First-principles data

## RbNbB₂O₆ [Pmn2₁, orthorhombic]
DFT-r2SCAN results
second-order elastic constant C44: 13.9 GPa
second-order elastic constant C55: 69.8 GPa
second-order elastic constant C66: 9.2 GPa

## KSe [P-62m, hexagonal], neutral vacancy on the Se sublattice (V_Se) (site 1 of 2), K-rich limit, 36-atom supercell
r2SCAN+D3(BJ)-ATM results
remark: doubtful: it includes the strain energy of another functional's geometry
formation energy: -1.22 eV

## Ca11Si4O18S [I4/mmm]
r2SCAN shifted to the HSE06 gap results
long-wavelength index of refraction: 1.75
electronic dielectric constant: 3.05
refractive index n (λ = 589 nm): 1.77
long-wavelength Δn: 0.015
optical birefringence at 589 nm: 0.015
Abbe coefficient: 43
experiment: Ca11Si4O18S (jasmundite, I-4m2): refractive index 1.75 (at 589 nm)

## wurtzite-stannite Cu2ZnGeS4 [Pmn21], Ge on Zn's site
r2SCAN with HSE06 band edges results
remark: further charges may be stable
zero-phonon line for electron capture in charge state +1: 1.25 eV
structural relaxation energy after a defect of charge +1 captures an electron: 0.29 eV
average vibrational quantum for electron capture by a centre of charge +1: 34 meV
lower bound to the Huang-Rhys S factor for electron capture at a centre in charge state +1: 8.6
classical ΔEb for nonradiative electron capture at charge +1: 0.78 eV
PL band maximum ħω_max for radiative capture of a CBM electron in charge state +1: 0.95 eV

## AuGaSe2 [P42/m]
r2SCAN+rVV10 and r2SCAN results
frequency ω of the strongest infrared-active mode: 215 cm-1
intensity of the strongest IR band: 247 km/mol
total IR intensity: 400 km/mol
maximum polar-mode LO frequency ωLO: 263 cm-1

## 211 MAX phase Zr₂AlC
BEEF-vdW results
calculated bandgap: 0.00 eV

## Co3Al4 [I4/mmm]
rVV10 results
density of states within about 0.2 eV of the Fermi energy: 0.529 states/eV per atom
spin polarisation near the Fermi level: -14.75 %
maximum local spin moment: 1.068 μB
MAE (positive for easy axis): -0.090 meV atom⁻¹
uniaxial magnetocrystalline anisotropy constant Ku (positive for easy axis): -1.126 MJ/m³
orbital magnetic moment of the most magnetic element: 0.041 μB

## Cu7PSe6 [Pna21]
DFT-r2SCAN results
mean atomic volume: 18.4 Å^3/atom
experiment: volume 18.37 Å³/atom (diffraction)

## Pb₂Fe(CN)₆ [P-3, trigonal]
r2SCAN+rVV10 shifted to the HSE06 gap results
direct-transition absorption onset at α = 1 × 10⁴ cm⁻¹: 4.80 eV
calculated onset–gap separation (E_onset − E_gap): 0.05 eV
direct-transition absorption onset at α = 10 × 10⁴ cm⁻¹: 4.95 eV
direct optical absorption coefficient α at λ = 589 nm: 0.00 per μm
photovoltaic efficiency limit of a 0.5 μm film from direct optical transitions: 0.0 %

## Pd₄Si [Fdd2, orthorhombic]
DFT-r2SCAN results
EFG Vzz (Si): -1.53 ×10²¹ V/m²
electric field gradient asymmetry η at the silicon nucleus: 0.30

## Sr3Al2MoO9 [P-3m1]
DFT-r2SCAN results
Pugh's ratio B/G: 1.62
longitudinal wave velocity: 7.65 km/s
transverse sound velocity: 4.45 km/s
vm: 4.94 km/s
Debye temperature: 655 K
minimum phonon thermal conductivity: 1.8 W m-1 K-1

## Mo₅Cr [Cmmm, orthorhombic]
DFT-r2SCAN results
net spin moment: 0.05 μB/atom